## Fe3Rh4 (space group I4/mmm)
DFT (r2SCAN) results
log moment slope with log volume: 0.37
hydrostatic bulk modulus: 212 GPa

## EuCmZrVO6 (space group Cm)
r2SCAN+U results
energy of formation: -3.36 eV/atom

## HgO2 (space group Pa-3)
hybrid DFT (HSE06) results
remark: without LO-TO splitting
top optical phonon: 921 cm-1

## AlH3 (space group Fd-3m)
DFT (r2SCAN) results
electron density of states mass: 2.0 m_e
effective density of conduction states at 300 K: 7.3e+19 per cm³
distance to the next conduction band: 0.00 eV
hole mass: 0.80 m_e
hole density of states mass: 1.4 m_e
effective density of valence states at 300 K: 4.1e+19 per cm³

## VOs(100) (space group Pm-3m), outermost layer half a plane of V, subsurface Os
DFT (r2SCAN) results
outer atoms move out from slab middle (V): -0.19 Å

## Li2InGaS4 (space group I-42m)
DFT (r2SCAN) results
median energy of the optical transitions: 6.969 eV

## C11H8N2OPbS (space group P-1)
r2SCAN+rVV10 results
electron density of states mass: 9.0 m_e
effective density of conduction states at 300 K: 6.8e+20 per cm³
distance to the next conduction band: 0.20 eV
hole mass: 5.7 m_e
hole density of states mass: 5.8 m_e
effective density of valence states at 300 K: 3.5e+20 per cm³

## Na2S (111)/Bi2Se3 (0001) heterojunction
r2SCAN+rVV10 with HSE06 band edges results
valence offset (film less substrate): 0.113 eV
conduction offset (film less substrate): 3.48 eV

## U3Si (space group Pm-3m)
DFT (r2SCAN) results
unscreened plasma energy of free electrons: 4.77 eV
lowest plasmon: 15.66 eV
plasmonic quality −ε1/ε2 at 633 nm: 0.39
sunlight absorbed by an opaque piece: 30 %
daylight through a 10 nm film: 14 %
mean interband ε2 from 800 to 2500 nm: 80

## amorphous Si0.92Al0.08O1.13N0.56
DFT (r2SCAN) results
remark: a learned potential made the glass
formation energy: -2.191 eV/atom

## TiFeNiAl (space group F-43m)
PBEsol+DMFT results
largest lasting moment of a d shell in the paramagnet: 0.505 μB
largest instantaneous moment of a d shell: 1.722 μB
mass enhancement of the quasiparticles: 1.606

## Ni2B (space group P-1)
DFT (r2SCAN) results
interband ε2 (3 eV): 13
interband ε2 (5 eV): 7.0

## BaYMg6 (space group P-6m2)
DFT (r2SCAN) results
states at the Fermi level: 0.85 per eV per atom

## TiTaRu2 (space group Fm-3m)
PBEsol+DMFT at 600 K with a fixed double counting, paramagnetic results
paramagnet's gap by DMFT: 0.0 eV
mass enhancement by DMFT: 1.10
electronic heat capacity coefficient γ by DMFT, per formula unit: 9.0 mJ/(mol K²)
instantaneous local moment by DMFT: 1.571 μB
lasting local moment by DMFT: 0.10 μB

## Ag6Ti2SnS9 (space group R3)
DFT (r2SCAN) results
shear modulus: 20 GPa
Young's modulus: 56 GPa

## PdCu3Zn4 (space group P4/mmm)
DFT (r2SCAN) results
unscreened plasma energy of free electrons: 8.74 eV
least unscreened plasma energy over polarisations: 8.57 eV
lowest plasmon: 13.20 eV
plasmonic quality −ε1/ε2 at 633 nm: 6.6
sunlight absorbed by an opaque piece: 16 %
daylight through a 10 nm film: 61 %

## CsRb2PdF6 (space group P2_1/c)
DFT (r2SCAN) results
mean Bader basin volume (Cs): 35.2 Å³
mean Bader basin volume (Rb): 27.0 Å³
mean Bader basin volume (Pd): 12.5 Å³
mean Bader basin volume (F): 16.9 Å³

## MgAs2 (space group I4_122), free carriers (electrons)
r2SCAN + SOC results
highest power factor over relaxation time (300 K): 9.7 ×10¹⁰ W/(m K² s)
highest power factor over relaxation time (600 K): 26 ×10¹⁰ W/(m K² s)
highest power factor over relaxation time (900 K): 46 ×10¹⁰ W/(m K² s)

## Pt2Ge on In2AsP(001)
DFT (r2SCAN) results
interface energy: 0.134 J/m²

## zircon-type HoPO4
BEEF-vdW results
energy of formation: -3.04 eV/atom
lab value: formation enthalpy = -1972 kJ/mol (powder, 298.15 K, oxide-melt solution calorimetry)

## luzonite-type In0.25Ga0.75As
r2SCAN+rVV10 results
mean Bader charge (In): 0.81 e
mean Bader charge (Ga): 0.77 e
mean Bader charge (As): -0.78 e

## SrPdIn (space group P-6m2), neutral Pd vacancy, 36-atom cell, from the pure elements
DFT-PBEsol results
remark: doubtful
defect formation energy: 1.24 eV

## Gd2GeO5 (space group C2/c)
DFT (r2SCAN) results
elastic constant (C11): 180 GPa
elastic constant (C12): 52.5 GPa
elastic constant (C13): 63.8 GPa
elastic constant (C22): 137 GPa
elastic constant (C23): 4.0 GPa
elastic constant (C33): 149 GPa

## CaLaAlO4 (space group Pnma)
r2SCAN+U, at the ground state's structure results
estimated depth of Ce³⁺'s 5d level below the conduction band: 0.04 eV